Compound  Space group  System  Method  Remark  Result  experiment
MgCr3O(PO4)3  P21/m  -  r2SCAN+U  -  other spins edge below the valence band top 0.57 eV; other spins edge above the conduction band bottom 0.00 eV  -
ScSn  Cmcm  -  r2SCAN  -  spin polarisation of the current, negative for the minority spin 0.00 %; lowest plasma frequency of any direction 2.52 eV; highest plasma frequency of any direction 5.09 eV; resistivity times mean free path 17.8 10⁻¹⁶ Ω m²; resistivity times mean free path, along the best axis 9.3 10⁻¹⁶ Ω m²; resistivity times mean free path, along the worst axis 35.2 10⁻¹⁶ Ω m²  -
PtF3  R-3c  -  HSE06  doubtful: it relaxed to a cell whose proportions differ from the given one's by over 8%  density of states within about 0.4 eV of the Fermi level 0.298 states/eV per atom  -
Co3Ir  P-6m2  -  r2SCAN  -  magnetic moment 1.5 μB/atom  -
NaCa2CsCl6  R3  -  PBEsol  -  elastic constant C33 35.17 GPa; elastic constant C44 12.25 GPa; Poisson's ratio (Hill average) 0.318; longitudinal speed of sound in a polycrystal 3.850 km/s; transverse speed of sound in a polycrystal 1.990 km/s; elastic Debye temperature 216.4 K  -
Tl3Cu3Ta2S8  C2  (40-1) facet  r2SCAN  -  surface energy 0.2 J/m2  -
SrCaY2Au4Zn4  C2/m  +2.4% biaxial strain in the (001) plane  r2SCAN  -  volume 23 Å³/atom  -
C14H14Cl2N2OHg  P-1  -  r2SCAN+D3(BJ)  -  volume 11 Å³/atom  volume 11.55 Å³/atom (293 K, diffraction)
L12 Pt3In  Pm-3m  -  r2SCAN  -  electron phonon coupling lambda 0.43; three lowest branches share of lambda 50 %; superconducting temperature 0.30 K; superconducting temperature anisotropic 0.36 K; superconducting temperature by McMillan's formula 0.34 K; superconducting temperature by Allen and Dynes formula 0.35 K  -
CaAlGa3O7  P1  -  r2SCAN+D3(BJ)-ATM  -  theoretical band gap 3.6 eV  -
Mg2Pd3Cu  P-3m1  (10-10) facet, outermost layer MgPd, subsurface PdCu  r2SCAN  -  outer atoms move out from slab middle (Mg) 0.03 Å; outer atoms move out from slab middle (Pd) -0.21 Å  -
BaVAsO6  P312  -  r2SCAN  -  volume 14 Å³/atom  -
Zr5As3S  P6_3/mcm  -  r2SCAN  -  electrons per atom (filled shells, Zr 4d) 3.2; band centre from the Fermi level (filled shells, Zr 4d) -2.73 eV; electrons per atom (filled shells, As 4s) 1.5; band centre from the Fermi level (filled shells, As 4s) -12.02 eV; electrons per atom (filled shells, As 4p) 3.7; band centre from the Fermi level (filled shells, As 4p) -4.14 eV  -
Cs2NaYbI6  Fm-3m  -  r2SCAN+rVV10  -  states at the Fermi level 0.63 per eV per atom  -
InBr  Cmcm  -  vdW-DF3-opt2  -  volume 32 Å³/atom  volume 32.67 Å³/atom (diffraction)
Sm2(CN2)NCl  Cmmm  -  HSE06  4f levels left out  theoretical least direct gap 3.48 eV  -
Tc4GeSi  P4/mmm  -  r2SCAN with the coupling to phonons  -  Sommerfeld coefficient γ in r2SCAN 9.25 mJ/(mol K²)  -
TiNbV2N4  P3m1  -  BEEF-vdW  -  volume 11 Å³/atom  -
V5Se4  I4/m  on the lattice of Cr5Se4  BEEF-vdW  -  density of states within about 0.2 eV of the Fermi level 0.673 states/eV per atom  -
BiGaS3  Ama2  -  r2SCAN+rVV10 and r2SCAN  -  mean longitudinal polar phonon 30 meV  -
Mn5SiC  Cmcm  -  r2SCAN  -  elastic constant (C11) 317 GPa; elastic constant (C12) 93.5 GPa; elastic constant (C13) 74.7 GPa; elastic constant (C22) 200 GPa; elastic constant (C23) 62.9 GPa; elastic constant (C33) 246 GPa  -
CsHgAsO4  P-1  -  r2SCAN  -  electrons per atom (filled shells, Cs 5p) 6.0; band centre from the valence band top (filled shells, Cs 5p) -6.54 eV; electrons per atom (filled shells, Hg 5d) 9.8; band centre from the valence band top (filled shells, Hg 5d) -5.09 eV; electrons per atom (filled shells, As 4s) 0.5; band centre from the valence band top (filled shells, As 4s) -8.20 eV  -
HfZrGe2O8  Pm  -  r2SCAN  -  lattice constant a 4.603 Å; lattice constant b 3.082 Å; lattice constant c 9.302 Å  -
CuMoF6  I4/mmm  -  r2SCAN+U  -  site moments (Cu) 0.81 μB; site moments (Mo) 1.11 μB  -
HfMn2Si2  I4/mmm  -  r2SCAN  -  states at the Fermi level per eV per atom of its element (Hf 5d) 0.42; states at the Fermi level per eV per atom of its element (Mn 3d) 0.57; states at the Fermi level per eV per atom of its element (Si 3p) 0.094  -
TiAlGe  Cmcm  -  r2SCAN  -  wavelength (dip in reflectance) 410 nm; reflectance (dip in reflectance) 49 %  -
La5RhS4  I4/mmm  -  HSE06  -  theoretical band gap 0.0 eV  -
ZrTi2NbN4  P2/m  -  r2SCAN  -  theoretical band gap 0.0 eV  -
Mg7Ag2In  P3m1  -  r2SCAN  -  electrons per atom (filled shells, Ag 4d) 9.9; band centre from the Fermi level (filled shells, Ag 4d) -5.38 eV; electrons per atom (filled shells, In 5s) 1.7; band centre from the Fermi level (filled shells, In 5s) -5.92 eV; electrons per atom (filled shells, In 5p) 3.9; band centre from the Fermi level (filled shells, In 5p) -2.30 eV  -
MgZn4Ga2  P-1  -  r2SCAN  -  states at the Fermi level 0.24 per eV per atom  -
CaCu2SnO4  C2/m  -  HSE06  -  theoretical least direct gap 2.27 eV  -
SnIrS  P21/c  electrons  HSE06 + SOC  -  Seebeck coefficient at 900 K (doping 1e+18 per cm³) -126 μV/K; Seebeck coefficient at 900 K (doping 1e+19 per cm³) -460 μV/K; Seebeck coefficient at 900 K (doping 1e+20 per cm³) -292 μV/K; Seebeck coefficient at 900 K (doping 1e+21 per cm³) -131 μV/K  -